DFT results

Task: estimate the r2SCAN result for trigonal Co₂Al₄O₉ (space group P-3c1, No. 165).
Answer: volume 9 Å³ per atom

Task: estimate the r2SCAN result for La3YIn12 (space group P4/mmm).
Answer: volume 26 Å³ per atom

Q: What does PBEsol give for orthorhombic Ca₄NiCo₃ (space group Pmm2, No. 25)?
A: The volume is 21 Å³ per atom.

Task: estimate the PET-OMAD-S (machine-learned potential) result for rhombohedral Mo₆Ni₇ (space group R-3m, No. 166) (+2% uniaxial strain along [1-100]).
Answer: volume 13 Å³ per atom

Q: What does SevenNet-l3i5 (machine-learned potential) give for orthorhombic MnPt₂ (space group Pnma, No. 62)?
A: The volume is 15 Å³ per atom.

Q: What does PBEsol give for tetragonal YSc₂In₂N₅ (space group I4/mmm, No. 139)?
A: The volume is 12 Å³ per atom.

Q: What does r²SCAN+rVV10 give for rhombohedral SnNbF₆ (space group R-3, No. 148)?
A: The volume is 15 Å³ per atom.

Task: estimate the HSE06+D3 result for tetragonal Bi₁₅O₁₆Te₂Cl₁₅ (space group P4mm, No. 99).
Answer: volume 18 Å³ per atom

Q: What does TM give for tetragonal USiS (space group P4/nmm, No. 129) (+0.8% biaxial strain in the (001) plane)?
A: The volume is 18 Å³ per atom.
As measured, unstrained USiS (P4/nmm) has a volume of 19.59 Å³/atom (diffraction).

Task: estimate the r²SCAN+U result for monoclinic Li₄CrTaO₆ (space group C2, No. 5).
Answer: volume 9 Å³ per atom

Task: estimate the r2SCAN result for tetragonal CaMgO₂ (calcium magnesium dioxide) (space group P4/nmm, No. 129).
Answer: volume 12 Å³ per atom

Q: What does r2SCAN give for orthorhombic ordered TiGe₁.₅Si₀.₅ (space group Pmma, No. 51)?
A: The volume is 16 Å³ per atom.

Q: What does PBEsol give for Bi2Pd (space group I4/mmm)?
A: The volume is 24 Å³ per atom.
When it is measured, the volume is 24.46 Å³/atom (diffraction).

Q: What does r2SCAN give for tetragonal Y₂Pd₄AlSn₃ (space group P-4m2, No. 115)?
A: The volume is 21 Å³ per atom.

Task: estimate the r2SCAN result for orthorhombic HfFe₆Si₄P₂ (space group Immm, No. 71).
Answer: volume 12 Å³ per atom

Q: What does r2SCAN give for a random alloy of RuAl0.5Hf0.5 (space group Pm-3m)?
A: The volume is 15 Å³ per atom.

Task: estimate the HSE06 result for cubic Li₂RhSb (space group F-43m, No. 216).
Answer: volume 15 Å³ per atom

Task: estimate the HSE06 result for monoclinic SrCaPd₂Al₄Si₂ (space group C2, No. 5).
Answer: volume 19 Å³ per atom

Q: What does r2SCAN give for tetragonal Al₂CS (space group P-4m2, No. 115) (at 3 GPa)?
A: The volume is 15 Å³ per atom.

Q: What does r²SCAN+rVV10 give for triclinic C₁₀H₄I₂O₃ (space group P-1, No. 2)?
A: The volume is 13 Å³ per atom.
Experimentally, it has a volume of 13.62 Å³/atom (100 K, diffraction).

Q: What does PBEsol give for Cs3Rb2CuBiSb (space group R3m) (at 4 GPa)?
A: The volume is 35 Å³ per atom.

Q: What does r2SCAN give for tetragonal Ni₅Cu₂Al (space group I4/mmm, No. 139)?
A: The volume is 11 Å³ per atom.

Task: estimate the r2SCAN result for LuNbSe4 (space group C2/c) (-1% biaxial strain in the (001) plane).
Answer: volume 24 Å³ per atom

Q: What does r2SCAN give for hexagonal LaNiMn₂N₃ (space group P6₃22, No. 182)?
A: The volume is 14 Å³ per atom.